Ni3CoFeRuO8 (#160) | r2SCAN+U | magnetic moment: 0.0 μB per atom
Mn5SiB2 (#140) | r2SCAN | magnetic moment: 1.2 μB per atom; vs measured: saturation moment per atom = 0.7664 μB (polycrystal, 5 K, SQUID magnetometry)